First-principles data

## cubic Ni₆PdY₁₂ (No. 204)
r2SCAN results
formation energy relative to the convex hull: 39 meV atom⁻¹
E_coh: 4.59 eV atom⁻¹
electronic density of states at the Fermi level N(E_F): 0.99 per eV per atom
bare electronic specific heat coefficient γ: 44.3 mJ/(mol K²)
ρ: 5.65 g/cm³

## orthorhombic Fe₂P₂TaV (No. 31)
PBEsol+DMFT results
Sommerfeld constant: 6.726 mJ/(mol K²)

## tetragonal Ga₄Ir₃Ni (No. 139)
r2SCAN results
formation energy relative to the convex hull: 35 meV atom⁻¹
E_coh: 5.08 eV atom⁻¹
electronic density of states at the Fermi level N(E_F): 0.28 per eV per atom
bare electronic specific heat coefficient γ: 5.20 mJ/(mol K²)
ρ: 13.98 g/cm³
ΔE_f with SOC: -0.383 eV atom⁻¹

## monoclinic Ba₂BiCmO₆ (No. 14)
r2SCAN results
phonon contribution to the entropy (T = 50 K): 0.42 k_B per atom
phonon contribution to the entropy (T = 100 K): 1.21 k_B per atom
phonon contribution to the entropy (T = 200 K): 2.54 k_B per atom
phonon contribution to the entropy (T = 298 K): 3.51 k_B per atom
phonon contribution to the entropy (T = 600 K): 5.45 k_B per atom
phonon contribution to the entropy (T = 1000 K): 6.94 k_B per atom

## cubic Mo₆PtSn (No. 200)
PBEsol+DMFT results
Sommerfeld constant: 9.704 mJ/(mol K²)

## TaW2Ru (Fm-3m)
PBEsol+DMFT results
Sommerfeld constant: 8.664 mJ/(mol K²)

## trigonal Al₂OTi₆ (No. 164), at 9 GPa
PBEsol+DMFT results
Sommerfeld constant: 22.113 mJ/(mol K²)

## Mn3Si (P4/mmm)
PBEsol+DMFT results
Sommerfeld constant: 44.72 mJ/(mol K²)
measured: Mn3Si (Fm-3m): Sommerfeld coefficient = 68.8 mJ/(mol K²) (roughly, at low temperatures, from the heat capacity, on a polycrystal)

## 3R-NbS₂
PBEsol+DMFT results
Sommerfeld constant: 7.419 mJ/(mol K²)
measured: NbS2 (phase not stated): Sommerfeld coefficient = 10.71 mJ/(mol K²)

## B-Nb₂O₅ (No. 15)
r2SCAN results
equilibrium volume at 300 K: 12.15 A^3/atom
mass density at 300 K: 5.19 g/cm³
bulk modulus K_0 in the static approximation: 111 GPa
inverse compressibility at 0 K: 110 GPa
inverse compressibility at 300 K: 109 GPa
constant-pressure heat capacity at 300 K: 130.9 J/(mol K)
measured: volume = 11.91 Å³/atom (diffraction), density = 5.29 g/cm³ (B, X-ray); Nb2O5 (phase not stated): heat capacity = 132.1 J/(mol K) (298 K)

## ScHfCu (C2/m)
r2SCAN results
formation energy relative to the convex hull: 78 meV atom⁻¹
E_coh: 4.86 eV atom⁻¹
electronic density of states at the Fermi level N(E_F): 0.75 per eV per atom
bare electronic specific heat coefficient γ: 5.28 mJ/(mol K²)
ρ: 8.38 g/cm³
ΔE_f with SOC: -0.104 eV atom⁻¹

## Nb3Rh4Cu (Pmma)
r2SCAN results
formation energy relative to the convex hull: 29 meV atom⁻¹
E_coh: 6.02 eV atom⁻¹
electronic density of states at the Fermi level N(E_F): 0.62 per eV per atom
bare electronic specific heat coefficient γ: 11.68 mJ/(mol K²)
ρ: 10.49 g/cm³

## CeAl (Cmcm)
r2SCAN results
formation energy relative to the convex hull: 13 meV atom⁻¹
E_coh: 4.18 eV atom⁻¹
electronic density of states at the Fermi level N(E_F): 0.86 per eV per atom
bare electronic specific heat coefficient γ: 4.08 mJ/(mol K²)
ρ: 5.55 g/cm³
measured: density = 5.43 g/cm³ (AlCe type, from lattice constants)

## monoclinic As₄Co₃Rh (No. 6)
PBEsol+DMFT results
Sommerfeld constant: 14.672 mJ/(mol K²)

## MgCdGe2P4 (I-4)
PBEsol results
lowest optical phonon frequency at Γ (imaginary shown as negative): 73.75 cm⁻¹
average linear thermal expansion coefficient at 300 K: 4.312 ×10⁻⁶ K⁻¹
Gruneisen gamma at 300 K: 0.552
molar heat capacity at constant pressure and 300 K: 176.56 J/(mol K)
entropy (298.15 K): 224.64 J/(mol K)

## rhombohedral ErNb₆Sn₅ (No. 166)
r2SCAN results
formation energy relative to the convex hull: 0.0 meV atom⁻¹
electronic density of states at the Fermi level N(E_F): 0.39 per eV per atom
bare electronic specific heat coefficient γ: 11.0 mJ/(mol K²)
ρ: 8.75 g/cm³